Computed values

r2SCAN meta-GGA run on Li3Mg5PbBi3 in R3m finished: V/N = 26.1 A^3/atom
r2SCAN meta-GGA run on Li2B10H10 in P6422 finished: stiffness coefficient c11 = 29.3 GPa, stiffness coefficient c12 = 9.3 GPa, stiffness coefficient c13 = 11.5 GPa, stiffness coefficient c33 = 43.7 GPa, stiffness coefficient c44 = 5.9 GPa
r2SCAN meta-GGA run on L21 Ni2HfSn finished: highest phonon frequency ω_max = 196 cm-1, phonon band center = 128 cm-1, Θ_D from the first moment of the phonon DOS = 246 K, largest phonon band gap = 12 cm-1, ZPVE = 23.8 meV atom⁻¹, gravimetric heat capacity at constant volume (298 K) = 0.232 kJ/(kg K); vs experiment: Debye temperature 280 K (Heusler)
HSE06 hybrid DFT run on 4Hc-tantalum diselenide in P6_3mc finished: magnitude of the largest Ta magnetic moment within atomic spheres = 0.45 μB
HSE06 hybrid DFT run on Fe2O(PO4) in Pnma finished: theoretical minimum direct energy gap = 1.99 eV
HSE06+BSE run on C2H9N4O4P in Cc finished: binding energy of the lowest Q = 0 exciton = 2.802 eV, lowest bright exciton energy = 4.927 eV, refractive index n at 589 nm with electron-hole interaction = 1.720
r2SCAN+U+rVV10 run on MnGaBrCl4 in C2/m finished: electron effective mass in a direction tilted 5 degrees from the perpendicular to the ab plane = 0.48 m0, electron effective mass along b = 0.56 m0, electron effective mass m_e* at 5° from a = 0.94 m0
HSE06 + spin-orbit coupling run on In4AsP3 in Amm2, hole transport finished: highest power factor normalised by the relaxation time at 300 K = 9.0 ×10¹⁰ W/(m K² s), highest power factor normalised by the relaxation time at 600 K = 31 ×10¹⁰ W/(m K² s), highest power factor normalised by the relaxation time at 900 K = 56 ×10¹⁰ W/(m K² s)
r2SCAN meta-GGA run on willemite-II silicon nitride, +1.5% isotropic strain within the (001) plane finished: V/N = 9.7 A^3/atom; vs experiment: unstrained Si3N4 (P63/m): volume 10.39 Å³/atom (150 K, diffraction)
r2SCAN meta-GGA run on La3Rh4Ga4 in C2/m finished: heat of formation = -0.80 eV per atom
r2SCAN with HSE06 band edges run on Ra2In2O5 in Ima2, magnesium substitutional on indium, Wyckoff 4b, (x, y, z) = (0.25, 0.56, 0.02) (remark: further charges may be stable) finished: number of unpaired electrons (q = 0) = 1, number of unpaired electrons (q = -1) = 0.00
sX-LDA run on AcAt3 in P6_3/m, (0001) slab, 4.9-Å-thick slab finished: surface electron affinity (EA) = 3.46 eV
r2SCAN meta-GGA run on CsTaTeO6 in P312 finished: static k value = 8.7
B3LYP run on cadmium metasilicate in P2_1/c finished: theoretical E_gap = 4.59 eV; vs experiment: band gap 5.1 eV (powder, 10 K, synchrotron UV-VUV luminescence excitation edge)
r2SCAN meta-GGA run on In2SnTeO8 in Cmmm, at 6 GPa finished: V/N = 12.0 A^3/atom
rVV10 run on CeCu2Si2 in I4/mmm finished: spin moment of cerium = 0.00 μB; vs experiment: ordered moment 0.1 μB (ThCr2Si2 type, for Ce, A-type, slight Si excess, spin-density wave, approximate)
SevenNet-l3i5 (machine-learned potential) run on MgB2S4 in I4/m, neutral vacant boron site, 56-atom supercell, referenced to the pure elements finished: E_form = 0.53 eV
r2SCAN meta-GGA run on TiVTc2 in Fm-3m finished: partial DOS of Ti 3d states at E_F per eV and Ti atom = 0.29, partial DOS of V 3d states at E_F per eV and V atom = 0.48, partial DOS of Tc 4d states at E_F per eV and Tc atom = 0.82
DFT-LDA run on Co6PtPd in P4/mmm, under uniaxial strain of +3.6% in the [110] direction finished: D(E) averaged from about 0.2 eV below to about 0.2 eV above E_F = 1.170 states/eV per atom, spin polarization ratio near the Fermi energy = -71.84 %, largest on-site spin moment = 1.827 μB
r2SCAN meta-GGA run on CaSiN2 in I-42d (remark: signs depend on the cell's orientation) finished: lattice-mediated part of the Pockels coefficient r63 = -2.15 pm/V, lattice-mediated part of the Pockels coefficient r41 = -0.67 pm/V
r2SCAN+rVV10 with HSE06 band edges run on Pbam PbZrO3(001) on P4mm BaTiO3(100) finished: ΔE_v (film relative to the substrate) = 0.77 eV, ΔE_c (film relative to the substrate) = 1.02 eV
r2SCAN+rVV10 run on Bi4AuTe7 in P-3m1 finished: tellurium 5s band centre (filled states only, Fermi level at zero) = -10.99 eV, number of electrons in occupied 5p states per Te atom = 4.3, tellurium 5p band centre (filled states only, Fermi level at zero) = -2.56 eV
DFT (PBEsol) run on LiIrBi2O6 in R3, -2.4% isotropic strain within the (11-20) plane finished: softest optical mode frequency at q = 0 (negative if unstable) = 93.14 cm-1
r2SCAN meta-GGA run on Ba5Pt2Sn in I4/mcm finished: C44 = 13.69 GPa, VRH Poisson's ratio = 0.327, v_L (polycrystal) = 2.550 km s⁻¹, aggregate shear-wave velocity V_S = 1.294 km s⁻¹, Debye characteristic temperature from elastic data = 129.5 K
r2SCAN meta-GGA run on Ca2Mg2NiAs3 in P6_3/mmc finished: partial DOS of Ca 3d states at E_F per eV and Ca atom = 0.11, partial DOS of Ni 3d states at E_F per eV and Ni atom = 1.50, partial DOS of As 4s states at E_F per eV and As atom = 0.005, partial DOS of As 4p states at E_F per eV and As atom = 0.20
r2SCAN+U run on DyCrTeO6 in P-31c finished: root mean square atomic displacement (Dy, ∥ c, 298 K) = 0.059 Å, Dy RMS displacement ⊥ c at 298 K = 0.069 Å, root mean square atomic displacement (Cr, ∥ c, 298 K) = 0.067 Å, Cr RMS displacement ⊥ c at 298 K = 0.054 Å, root mean square atomic displacement (Te, ∥ c, 298 K) = 0.059 Å, Te RMS displacement ⊥ c at 298 K = 0.050 Å
vdW-DF3-opt1 run on K2MgZrS4 in P2/m finished: softest optical mode frequency at q = 0 (negative if unstable) = 75.19 cm-1
vdW-DF-C09 run on Mg2Cd3InCu2 in C222, with the lattice vectors of Mg2Cd3AgCu2 (remark: doubtful) finished: D(E) averaged from about 0.2 eV below to about 0.2 eV above E_F = 0.350 states/eV per atom
r2SCAN meta-GGA run on TlHgInCl6 in P312, neutral chlorine interstitial, 27-atom supercell, referenced to the pure elements finished: E_form = 0.75 eV
r2SCAN meta-GGA run on PZT 60/40 in R3m finished: theoretical minimum direct band gap with spin-orbit coupling = 2.96 eV
r2SCAN meta-GGA run on Y4Pd3Sn in Pmm2 finished: number of electrons in occupied 4d states per Y atom = 1.9, yttrium 4d band centre (filled states only, Fermi level at zero) = -2.14 eV, number of electrons in occupied 4d states per Pd atom = 9.3, palladium 4d band centre (filled states only, Fermi level at zero) = -3.39 eV, number of electrons in occupied 5s states per Sn atom = 1.3, tin 5s band centre (filled states only, Fermi level at zero) = -7.75 eV
r2SCAN meta-GGA run on CuAu in C2/m finished: number of electrons in occupied 3d states per Cu atom = 9.8, copper 3d band centre (filled states only, Fermi level at zero) = -2.57 eV, number of electrons in occupied 5d states per Au atom = 9.7, gold 5d band centre (filled states only, Fermi level at zero) = -4.79 eV